Computed values

1. Rb$_{6}$OSe$_{2}$ (No. 147): HSE06+D3 computed bandgap 2.84 eV
2. Re$_{3}$H (No. 182): r2SCAN magnetic moment 0.00 μ_B/atom
3. Sr2ZnBeF8 (P21): r2SCAN density 4.06 g/cm^3, energy relative to competing phases 50 meV per atom
4. KB$_{3}$H$_{8}$ (potassium octahydrotriborate) (No. 63): G₀W₀@r2SCAN smallest direct bandgap in single-shot GW (G₀W₀) with spin–orbit effects 9.16 eV, computed minimum direct gap minus fundamental gap from G0W0 with spin-orbit coupling 0.13 eV
5. La$_{3}$Ni$_{2}$O$_{6}$ (La326) (No. 139), j: 0.5, double counting: following, kelvin: 600: PBEsol+DMFT at 600 K with J = 0.5 eV smaller of the magnetic-ion shares of the valence and conduction band edge states in DMFT, taken as 0 when no gap exists or a wide band sets it 0.0 %
6. Rb$_{2}$CaSnPo$_{4}$ (No. 36): r2SCAN+rVV10 enthalpy of formation -0.90 eV per atom
7. Ba$_{3}$Zr$_{2}$O$_{7}$ (No. 139): PBE computed minimum direct band gap 3.285 eV
8. CsGaS$_{3}$ (No. 14), temperature: 300: Boltzmann equation in PET-MAD, on a structure that the potential relaxed and DFT didn't isotropic average of the lattice thermal conductivity κ$_{l}$ at 300 K from MLP-based BTE calculations 0.42 W/(m·K), highest principal lattice thermal conductivity at 300 K from the Peierls–Boltzmann equation with a machine-learned force field 0.69 W/(m·K), phonon thermal conductivity κ$_{ph}$ in the direction where it is lowest, from the Boltzmann equation with an ML potential at 300 K 0.27 W/(m·K), ratio of largest to smallest principal lattice thermal conductivity at 300 K from the phonon Boltzmann equation with a machine-learnt potential 2.53, isotropic average of κ$_{l}$ at 300 K in the absence of isotopic disorder (MLFF-based Boltzmann transport calculation) 0.43 W/(m·K), phonon ⟨Γ/ω⟩ at 300 K (MLIP, BTE) 5.0 %
9. TiMoCo (No. 46), (010) slab, t$_{film}$ = 11.7 Å: LDA (remark: doubtful: it includes the strain energy of another functional's geometry) E$_{surf}$ 3.21 J m⁻²
10. SbSeI (Pnma): r2SCAN+rVV10 (remark: without LO-TO splitting) ω$_{max}$(Γ) 219 cm-1 [experimental value: SbSeI (Pnma): highest zone-centre phonon 207 cm⁻¹ (film, Raman)]
11. ZrS$_{2}$ (zirconium disulfide) (No. 14), ε$_{biax}$ = -2.4% in the (001) plane: PBEsol maximum distance from Zr to its first-shell neighbors 2.620 Å, strain component in the direction normal to (001) 2.472 %
12. SnGeTeI$_{2}$ (No. 156): r2SCAN electronic part of the relative permittivity (ε$_{el}$) 12.31
13. zinc-blende aluminum phosphide, neutral Al antisite on the P site, simulation box of 54 atoms: r2SCAN computed width of the largest electronic gap close to E$_{F}$ 0.349 eV, computed ε(lowest unoccupied) − ε(highest occupied) 0.000 eV [experimental value: undoped AlP (F-43m): band gap 2.42 eV (298 K)]
14. KMnOBr$_{2}$ (No. 127): r2SCANh E$_{g}$ (r2SCANh) 1.36 eV, minimum direct gap minus fundamental gap from r2SCANh 0.24 eV
15. RbBe$_{2}$(BO$_{3}$)F$_{2}$ (RBBF) (No. 155): r2SCAN+rVV10 cell volume per atom 12.1 Å³/atom [experimental value: volume 12.53 Å³/atom (293 K, diffraction)]
16. Cs$_{2}$KLa$_{3}$S$_{6}$ (No. 12): PBEsol (remark: doubtful) directionally averaged hole effective mass (harmonic mean) 0.758 m₀
17. ScAl$_{3}$ (scandium trialuminide) (No. 221), in the ScPt$_{3}$ lattice: r2SCAN ρ(300 K) 4.7 μΩ·cm
18. WNbMo$_{2}$ (No. 225): r2SCAN direction-averaged ρλ 7.418 10⁻¹⁶ Ω m², isotropic Poisson ratio (VRH) 0.308, polycrystalline longitudinal sound velocity 5.861 km/s, polycrystalline transverse sound velocity 3.087 km/s, Debye characteristic temperature from elastic data 406.4 K
19. TaI$_{5}$ (tantalum pentaiodide) (No. 2): rev-vdW-DF2 computed bandgap 0.97 eV
20. ordered Sc$_{0.5}$Ga$_{0.5}$N (No. 156), ε$_{biax}$ = +2% in the (0001) plane: PBE cell volume per atom 13.5 Å³/atom
21. Na$_{2}$BaTi$_{2}$N$_{4}$ (No. 142): r2SCAN computed bandgap 2.15 eV
22. TaMoRe$_{2}$ (No. 225): r2SCAN cell volume per atom 15.7 Å³/atom
23. zinc-blende ZnSe (No. 216): r2SCANh computed minimum direct band gap 2.547 eV [experimental value: band gap 2.82 eV (zincblende, 0 K)]
24. Hf$_{2}$ZrS$_{6}$ (No. 162): r2SCAN magnetic moment 0.00 μ_B/atom
25. LuAu2In (Fm-3m): linear response in PBEsol electron-phonon coupling constant λ 0.62
26. cubic antiperovskite MgCNi$_{3}$: r2SCAN average DOS within approximately ±0.2 eV of the Fermi level 0.842 states/eV per atom
27. NdIn2Bi (P4/mmm): r2SCAN+rVV10 enthalpy of formation -0.57 eV per atom
28. Tl$_{2}$BiClF$_{4}$ (No. 123): r2SCAN+rVV10 computed bandgap 2.75 eV
29. ArAs$_{2}$ (No. 194): r2SCAN+rVV10 computed bandgap 1.90 eV
30. CsNa$_{2}$BO$_{3}$ (No. 59), (100) slab, t$_{film}$ = 11.7 Å: HSE06@PBE computed minimum direct band gap 3.916 eV
31. Ca$_{2}$CdIn (No. 225): PBEsol enthalpy of formation -0.45 eV per atom
32. BaI$_{2}$ (barium iodide) (No. 225), temperature: 300: r2SCAN+rVV10 max. principal κ$_{L}$ (300 K, BTE, r2SCAN) 1.24 W/(m·K), r2SCAN BTE phonon thermal conductivity κ$_{ph}$ in the direction of poorest heat conduction at 300 K 1.24 W/(m·K), ratio of largest to smallest principal lattice thermal conductivity at 300 K from the phonon Boltzmann equation at the r²SCAN level 1.00, direction-averaged phonon thermal conductivity of the isotopically pure crystal at 300 K from the Boltzmann transport equation with r2SCAN 1.24 W/(m·K), average frequency-normalised phonon linewidth at 300 K (Boltzmann transport, r2SCAN) 5.0 %, ratio of coherence conductivity κ$_{c}$ to total lattice thermal conductivity κ$_{L}$ at 300 K (BTE with the r2SCAN functional) 8 %